Calculated properties

DFT-r2SCAN predicts that BaPd2P3 (P21/c) has a calculated direct gap E_g^dir of 0.13 eV.
DFT-HSE06 predicts that Sn2AgNa3S6 (C2/m, No. 12) has a calculated direct gap E_g^dir of 1.91 eV and a calculated electronic band gap E_g with SOC included of 1.81 eV.
DFT-HSE06 predicts that Na2ZrCl6 (P42/mnm) has a calculated direct gap E_g^dir of 4.61 eV.
DFT-HSE06 gives Ni3Fr2S4 (Fmmm, No. 69) a calculated direct gap E_g^dir of 2.78 eV, a calculated electronic band gap E_g with SOC included of 2.41 eV and a calculated spin-orbit-corrected direct band-gap energy of 2.78 eV.
HSE06+D3 gives Ag3LiCs4Te2S2 (P2, No. 3) a calculated direct gap E_g^dir of 2.19 eV, a calculated electronic band gap E_g with SOC included of 1.99 eV, a theoretical density of 5.62 g/cm^3 and a ΔE vs. competing phases of 46 meV atom⁻¹.
DFT-HSE06 predicts that MgZnF4 (Pnc2) has a calculated direct gap E_g^dir of 7.34 eV and a calculated electronic band gap E_g with SOC included of 7.30 eV.
DFT-HSE06 gives UCI (C2/m, No. 12) a calculated direct gap E_g^dir of 0.39 eV.
In experiments on Tl6SI4 (P4/mnc), the band gap is 2.04 eV (direct). DFT-PBEsol predicts that Tl6SI4 (P4/mnc, No. 128) has a calculated direct gap E_g^dir of 1.34 eV.
DFT-HSE06 gives C2H5N11O2 (P-1, No. 2) a calculated direct gap E_g^dir of 3.30 eV and a calculated electronic band gap E_g with SOC included of 3.30 eV.
DFT-HSE06 gives PdZnAg2F6 (P2_1/c, No. 14) a calculated direct gap E_g^dir of 3.32 eV and a calculated electronic band gap E_g with SOC included of 3.24 eV.
r²SCANh predicts that Cs3IO5 (Cmcm, No. 63) has a calculated direct gap E_g^dir of 3.84 eV, a calculated electronic band gap E_g with SOC included of 3.84 eV, a theoretical density of 5.07 g/cm^3 and a ΔE vs. competing phases of -58 meV atom⁻¹.
DFT-HSE06 predicts that URb3F8 (I4/mmm, No. 139) has a calculated direct gap E_g^dir of 3.40 eV.
DFT-HSE06 predicts that C4H6HgN8 (I4_1/a, No. 88) has a calculated direct gap E_g^dir of 5.49 eV, a calculated electronic band gap E_g with SOC included of 5.37 eV and a calculated spin-orbit-corrected direct band-gap energy of 5.45 eV.
Measurements on ZnF2 (P42/mnm) find a band gap of 7.0 eV. Measurements on ZnF2 (tetragonal, P42/mnm) find a density of 4.84 g/cm³. DFT-HSE06 gives ZnF2 (Pbcn) a calculated direct gap E_g^dir of 6.22 eV, a theoretical density of 4.94 g/cm^3 and a ΔE vs. competing phases of 5 meV atom⁻¹.
DFT-HSE06 predicts that AlTe (R3m) has a calculated direct gap E_g^dir of 2.42 eV and a calculated electronic band gap E_g with SOC included of 1.37 eV.
As measured, PtO2 (P-3m1) has a band gap of 1.8 eV (nanostructure, quoted from Jin et al.). DFT-HSE06 gives PtO2 (Cmce) a calculated direct gap E_g^dir of 3.47 eV, a calculated electronic band gap E_g with SOC included of 3.15 eV and a calculated spin-orbit-corrected direct band-gap energy of 3.47 eV.
DFT-HSE06 predicts that Li6Rb5B11O22 (C2, No. 5) has a calculated direct gap E_g^dir of 6.25 eV and a calculated electronic band gap E_g with SOC included of 6.09 eV.
DFT-HSE06 gives stillwellite-type BaBPO5 a calculated direct gap E_g^dir of 7.53 eV and a calculated electronic band gap E_g with SOC included of 7.53 eV.
As measured, Tl3AsSe3 (R3m) has a band gap of 1.3 eV. DFT-HSE06 gives Tl3AsSe3 (R3m, No. 160) a calculated direct gap E_g^dir of 1.02 eV, a calculated electronic band gap E_g with SOC included of 0.92 eV and a calculated spin-orbit-corrected direct band-gap energy of 0.92 eV.
DFT-HSE06 gives Mn4La2Ba2O11 (Cmmm, No. 65) a calculated direct gap E_g^dir of 2.44 eV.
DFT-HSE06 gives wallisite CuPbTlAs2S5 a calculated direct gap E_g^dir of 2.22 eV.
r²SCAN+rVV10 gives HgH2F5 (P1, No. 1) a calculated direct gap E_g^dir of 1.01 eV and a calculated electronic band gap E_g with SOC included of 0.90 eV.
DFT-HSE06 predicts that warwickite-type MgScO4B has a calculated direct gap E_g^dir of 6.42 eV and a calculated electronic band gap E_g with SOC included of 6.42 eV.
r²SCAN+U predicts that TiK2GeSi2O9 (P2_1/m, No. 11) has a calculated direct gap E_g^dir of 3.82 eV.